Calculated properties

[r2SCAN] Ca4P2O (I4/mmm): mass-specific isochoric heat capacity at 298 K = 0.660 J/(g K)
[HSE06] TiVO4 (C2221, no. 20), (1 1 0)-oriented surface, 9.2 Å thick film: magnetic moment = 0.2 μB/atom
[HSE06] AgMgGaTe3 (Cm, no. 8): ΔH_f = -0.6 eV/atom
[HSE06] La2OSe2 (Pnma, no. 62): calculated band-gap energy = 2.6 eV
[r2SCAN] SrPd3Sn2 (P6/mmm, no. 191): unscreened Drude plasma energy = 4.86 eV, minimum unscreened ħω_p over polarizations = 3.65 eV, lowest plasmon energy = 12.92 eV, plasmonic quality factor −ε_1/ε_2 at 633 nm = 0.36, percentage of solar radiation absorbed by an opaque slab = 42 %, daylight transmittance of a 10 nm film = 40 %
[r2SCAN] MgTa2C (P-3m1, no. 164), (0001)-oriented surface: surface formation energy = 0.7 J/m2
[HSE06] NbGeAs (P4/nmm, no. 129): volume = 17 Å3/atom
[RPA] α-Rh2O3, based on the r2SCAN crystal structure: ΔH_f = -0.8 eV/atom [measured: Rh2O3 (phase not stated): formation enthalpy -91.5 kcal/mol (298 K)]
[r2SCAN] LiAs3O8 (C2/m, no. 12): density = 4.321 g/cc, mean nearest-neighbor separation = 1.721 Å, lattice parameter a = 7.901 Å, b-axis length = 5.285 Å, lattice parameter c = 6.635 Å, β (conventional cell) = 93.62 °
[r2SCAN] Na3LiRu4O8 (C2/m): density = 6.602 g/cc, mean nearest-neighbor separation = 2.056 Å, lattice parameter a = 10.28 Å, b-axis length = 5.596 Å, lattice parameter c = 7.370 Å, β (conventional cell) = 133.8 °
[r2SCAN] Fe3Al2Si3 (P-1, no. 2): shear modulus G = 132 GPa, modulus of elasticity = 321 GPa [measured: shear modulus 102 GPa (polycrystal, 98% dense, ultrasonic sound velocities), Young's modulus 249 GPa (polycrystal, 98% dense, ultrasonic sound velocities)]
[r²SCAN+rVV10] Mg3CdSe4 (Pmn21, no. 31), (2 3 0)-oriented surface: surface formation energy = 0.6 J/m2
[r²SCAN+rVV10] Y6Sb3As2Te (C2/m, no. 12): d_NN(Y–As) = 2.92 Å, d_NN(Y–Sb) = 2.99 Å, d_NN(Y–Te) = 3.07 Å
[r²SCAN+U] FeGaF5 (Immm): occupation n_2p per F atom = 5.6, barycentre of the filled part of the F 2p band referenced to the valence band edge E_v = -4.79 eV
[r²SCAN+rVV10] cubic BaMoO3 (111) on top of α-AlAsO4 (0001): shortest interfacial contact distance = 2.15 Å, dipole-induced potential shift at the interface = -0.26 eV
[r2SCAN] W5NiIr4 (P4/mmm, no. 123): volume-normalized absorption cross section of a small nanosphere in water (400–700 nm) = 9.2 μm²/μm³, volume-normalized absorption cross section of a small nanosphere in water (700–1350 nm) = 4.2 μm²/μm³
[r2SCAN] Hf2Pd on AlN (000-1): interface energy E_int = 1.86 J/m2
[r²SCAN + SOC] NbVNi14 (P4/mmm): m_orb(Nb) for M ∥ c = -0.003 μ_B, m_orb(V) for M ∥ c = -0.009 μ_B
[r2SCAN] YHfCu4Al2 (P-6m2): ΔH_f = -0.4 eV/atom
[r2SCAN] HfPtAu (I4mm, no. 107): elastic constant C11 = 248 GPa, elastic constant C12 = 183 GPa, elastic constant C13 = 135 GPa, elastic constant C33 = 320 GPa, elastic constant C44 = 76.4 GPa, elastic constant C66 = 126 GPa
[r²SCAN + SOC] Zn2Sn2As3N (C2, no. 5) (remark: The undoped crystal's own electrons and holes change the coefficient by 10 μV/K or more up to 10¹⁹ per cm³ at 300 K, up to 10²⁰ at 600 K and up to 10²⁰ at 900 K, and the second set's often at heavier doping and lower temperature too. Those values, of which some even have their sign reversed, hang on the gap, and on giving electrons and holes the same relaxation time. r2SCAN usually makes a gap too narrow. HSE06 gives these bands a gap of 0.27 eV): electrical conductivity per relaxation time σ/τ of the undoped material in its most conductive direction at 300 K = 1.1 ×10¹⁸ per Ω m s, electrical conductivity per relaxation time σ/τ of the undoped material in its most conductive direction at 600 K = 2.9 ×10¹⁸ per Ω m s, electrical conductivity per relaxation time σ/τ of the undoped material in its most conductive direction at 900 K = 5.1 ×10¹⁸ per Ω m s, second-highest principal conductivity over scattering time at 300 K without doping = 0.43 ×10¹⁸ per Ω m s, second-highest principal conductivity over scattering time at 600 K without doping = 1.3 ×10¹⁸ per Ω m s, second-highest principal conductivity over scattering time at 900 K without doping = 2.6 ×10¹⁸ per Ω m s
[r2SCAN] Eu4Ir (I41/amd, no. 141): bulk modulus B = 26 GPa
[r²SCAN+rVV10] C10H8Br4Cu2S8 (P21/c, no. 14): ⟨V_Bader⟩(Cu) = 13.8 Å^3, ⟨V_Bader⟩(C) = 9.6 Å^3, ⟨V_Bader⟩(H) = 6.0 Å^3, ⟨V_Bader⟩(S) = 21.9 Å^3, ⟨V_Bader⟩(Br) = 38.2 Å^3
[HSE06] Mg2Pt9Pd (P4/mmm, no. 123): electronic DOS in a window of about ±0.4 eV centered on the Fermi energy = 0.634 states/eV per atom, G_H = 77.88 GPa, VRH Young's modulus = 209.2 GPa, elastic modulus C11 = 292.2 GPa, elastic modulus C12 = 186.4 GPa, elastic modulus C13 = 184.9 GPa